r2SCAN gives B3K2Na3 (P4mm) a formation energy of 0.0 eV per atom. r2SCAN+U predicts that CoO5Sr3 (I4/mcm) has a formation energy of -2.4 eV per atom. AM05 gives Mg3Ni6TaV2 (Cmmm) (remark: doubtful: it includes the strain energy of another functional's geometry) a formation energy of -0.1 eV per atom. r2SCAN predicts that a disordered solid solution of Sc0.125Lu0.875VO4 (I4_1/amd) has a formation energy of -3.2 eV per atom. r2SCAN predicts that hafnium indium carbide MAX phase has a formation energy of -0.8 eV per atom. r2SCAN gives K4NaZn3F12 (Im-3m) a formation energy of -2.8 eV per atom. r2SCAN predicts that rock-salt GaN (Fm-3m) has a formation energy of -0.2 eV per atom. In experiments on GaN (P63mc), the formation enthalpy is -130 kJ/mol (a quantity whose measured values have been debated). r2SCAN gives IrO4Y (P2_1/c) a formation energy of -2.1 eV per atom. rVV10 predicts that I6MnPb2 (P-31m) has a formation energy of -0.9 eV per atom. r2SCAN predicts that YInO3 (R3c) has a formation energy of -2.8 eV per atom. r2SCAN predicts that BaAg2GaS4 (I222) has a formation energy of -1.0 eV per atom. r2SCAN predicts that Ca8CuRh2 (Cm) has a formation energy of -0.2 eV per atom. r2SCAN predicts that O12Ru2Sr6Ti (C2/m) has a formation energy of -2.7 eV per atom. r2SCAN+rVV10 predicts that ReS4TcTl2 (P1) has a formation energy of -0.6 eV per atom. r2SCAN predicts that Ca5I4O8Si2Sn (P1) has a formation energy of -2.7 eV per atom. r2SCAN predicts that As3GaLa2Pt4 (P-4m2) has a formation energy of -1.0 eV per atom. r2SCAN+rVV10 predicts that C5H12N2O3 (P2/c) has a formation energy of -0.4 eV per atom. PBEsol predicts that In2Lu3ScZn2 (I4mm) has a formation energy of -0.4 eV per atom. r2SCAN gives eta-AuSn4 (Ccce) a formation energy of 0.0 eV per atom. In the lab, AuSn4 (Aea2) shows a formation enthalpy of -39.5 kJ/mol (solution calorimetry). r2SCAN+U gives calcium neptunate (C2/m) a formation energy of -3.2 eV per atom. LDA predicts that AuLaO2 (R-3m) has a formation energy of -2.4 eV per atom. HSE06+D3 gives cubic perovskite rubidium cobalt fluoride a formation energy of -2.7 eV per atom. r2SCAN+rVV10 predicts that Cl6CsCuI2 (P-1) has a formation energy of -0.8 eV per atom. r2SCAN gives PtSc6Se5 (C2/m) a formation energy of -1.7 eV per atom. r2SCAN gives Ba2InIrO6 (C2/m) a formation energy of -2.0 eV per atom. r2SCAN predicts that CuRhTa2 (P4mm) has a formation energy of -0.2 eV per atom. r2SCAN predicts that As5Ga4In2Sb (P3m1) has a formation energy of -0.3 eV per atom. r2SCAN+U gives AlCa10O50Si10TaTi8 (P-1) a formation energy of -3.4 eV per atom. r2SCAN+U+rVV10 predicts that Br8Co2Np (C2/m) has a formation energy of -1.0 eV per atom. r2SCAN predicts that CoI3Ir2Te3 (P4_2/mmc) (spin polarisation off) has a formation energy of -0.2 eV per atom. r2SCAN gives CoIrNb (P6_3/mmc) a formation energy of -0.4 eV per atom. r2SCAN predicts that PaAuGe (Pnma) has a formation energy of -0.5 eV per atom.